First-principles data

Mg(IO3)2 (P21) was studied in r2SCAN, where its mean Mg on-site force constant equals 147 N/m, its mean I on-site force constant equals 634 N/m and its mean O on-site force constant equals 229 N/m.

Within r2SCAN, intermetallic MnPt2Cu (I4/mmm, #139) is found to have a calculated bandgap of 0.0 eV.

C9H8N4 (P21, #4) was studied in r²SCAN+SOC, where its valence-band spin splitting Δv equals 0.00 meV and its conduction-band spin splitting equals 0.00 meV.

Cu2ZnSnTeSe3 (Cm) was studied in r²SCAN+rVV10, where its G equals 25.6 GPa, its Young's modulus E equals 67.6 GPa, its Poisson's ratio ν equals 0.32, its ρ equals 5.83 g/cm³, its B equals 63.7 GPa and its Ranganathan–Ostoja-Starzewski anisotropy index equals 0.89.

the rubidium barium silver bromide RbBa2AgBr6 (R3, #146) was studied in HSE06, where its calculated minimum vertical band gap equals 4.546 eV.

the copper antimonide Cu3Sb (P63/mmc, #194) was studied in HSE06, where its calculated band gap with SOC equals 0.00 eV.

As3GaO12TiTl2 (P213, #198) (temperature: 300) was studied in r2SCAN, where its max. principal κL (300 K, BTE, r2SCAN) equals 0.99 W/m·K, its r2SCAN-BTE orientationally averaged lattice thermal conductivity at 300 K in the isotopically pure limit equals 0.99 W/m·K, its r2SCAN BTE 4ph share of heat-carrying phonon scattering at T = 300 K equals 15.2 %, its Λ50 at 300 K (phonon BTE, r2SCAN) equals 0.9 nm, its BTE-calculated LTC along the a axis at 300 K using r2SCAN equals 0.99 W/m·K and its lattice thermal cond. κ_latt ∥ b (T = 300 K, r2SCAN, Boltzmann eq.) equals 0.99 W/m·K.

Within HSE06, Ag2KPS4 (I-42m, #121) is found to have a calculated minimum direct band gap of 2.81 eV and a calculated band gap with SOC of 2.27 eV. In the lab, it shows an optical gap of 2.92 eV (at an unstated temperature, from a Tauc plot).

Within LDA, CdMgP4Si2 (I-4, #82) (+2.4% biaxial strain in the (001) plane) is found to have an average volume per atom of 21 Å³/atom.

Within PBEsol, the (110) surface plane of intermetallic Rh3Ni (Pmmm, #47) (6.5 Å film) is found to have a work function φ of 5.2 eV.

the sodium iron indium oxide Na3FeIn2O6 (C2/m, #12) was studied in r²SCAN+U, where its O 2p orbital occupancy per atom equals 5.1 and its DOS-weighted average of E − E_VBM over occupied O 2p states equals -1.97 eV.

Within r2SCAN, FeSSe (Pmn21, #31) is found to have a second-order elastic constant C44 of 129 GPa, a second-order elastic constant C55 of 89.6 GPa and a second-order elastic constant C66 of 127 GPa.

Ge5SeTe4 (I4/mmm, #139) was studied in r²SCAN+rVV10, where its average volume per atom equals 25 Å³/atom.

Within r²SCAN+rVV10, AsCaCsI6 (P312, #149) is found to have an enthalpy of formation of -1.0 eV atom⁻¹.

MnVF5 (Immm) was studied in r²SCAN+U, where its electron effective mass mn* (density of states) equals 31 mₑ, its electron effective density of states (Nc) at 300 K equals 4.2e+21 cm⁻³, its E(next same-spin CB) − E(lowest CB) equals 1.18 eV, its effective hole mass equals 19 mₑ, its m*_DOS,h equals 19 mₑ and its effective density of states at the valence band edge at 300 K equals 2.1e+21 cm⁻³.

Within r²SCAN+rVV10, the Na(110)/CrB-type NbB(010) interface is found to have a work of separation of 1.19 J/m^2, a work of adhesion (capped at twice the metal surface energy) of 0.53 J/m^2, a contact angle (CA) of 0 ° and a vertical distance across the interface of 2.72 angstrom.

Within r2SCAN, the (10-10) surface of ScCo3Si2 (P6/mmm) (ending in ScCo over Si and, on the other side, ending in Si over 2 Co) is found to have a γ_avg of 2.58 J/m^2 and a mean tensile surface stress averaged over in-plane directions of 0.7 N/m.

Sr7Ni (C2/c) was studied in r2SCAN, where its second-order elastic constant C44 equals 8.3 GPa, its second-order elastic constant C55 equals 7.6 GPa, its second-order elastic constant C66 equals 6.0 GPa, its second-order elastic constant C15 equals -3.4 GPa, its second-order elastic constant C25 equals 1.2 GPa and its second-order elastic constant C35 equals 2.1 GPa.

Within HSE06, W2NI8 (P-1) is found to have a magnitude of the largest W magnetic moment within atomic spheres of 0.27 μB and a magnitude of the largest N magnetic moment within atomic spheres of 0.15 μB.

Within evGW0@PBEsol, the bismuth fluoride BiF3 (Cmcm, #63) is found to have a calculated minimum vertical band gap of 7.262 eV.

intermetallic FeZn6 (Fm-3m, #225) was studied in r2SCAN, where its G equals 43 GPa and its Young's modulus E equals 112 GPa.

intermetallic RhAg4 (I4/m, #87) (+2.4% uniaxial strain along [001]) was studied in PBEsol, where its mean density of states in a window of roughly ±0.2 eV centred on EF equals 0.483 states/eV per atom, its strain-induced change in total energy equals 2.324 meV per atom and its uniaxial tensile stress (negative in compression) equals 2.045 GPa.

Within r²SCAN+rVV10, Br2CsGeI (P4/mmm, #123) is found to have a mean Bader charge on cesium atoms of 0.85 e, a mean Bader charge on germanium atoms of 0.91 e, a mean Bader charge on iodine atoms of -0.52 e and a mean Bader charge on bromine atoms of -0.62 e.

CrO6PaSi (P-31c, #163) was studied in r²SCAN+U, where its average electron effective mass equals 4.50 mₑ.